DFT results

According to HSE06, the scheelite-type calcium tungstate(101) surface (9.5 Å thick film) has a calculated E_gap of 5.79 eV. At the HSE06 level, FeZnSiO₄ (space group Cmcm) shows a calculated E_gap of 2.44 eV. At the HSE06 level, In2Ga3P5 (space group Cm) (on the lattice of In2Ga3As5) shows a calculated E_gap of 1.22 eV. In the lab, Ga0.6In0.4P (alloy, F-43m) shows an optical gap of 1.85 eV (continuous film 3-3.5 nm thick on GaP(111), made by In ion implantation and annealing, optical absorption edge extrapolation). At the DD-r2SCANH with spin-orbit coupling level, stannite copper cadmium germanium selenide (space group I-42m) shows a calculated E_gap of 0.55 eV. In the lab, it shows a band gap of 1.29 eV (300 K).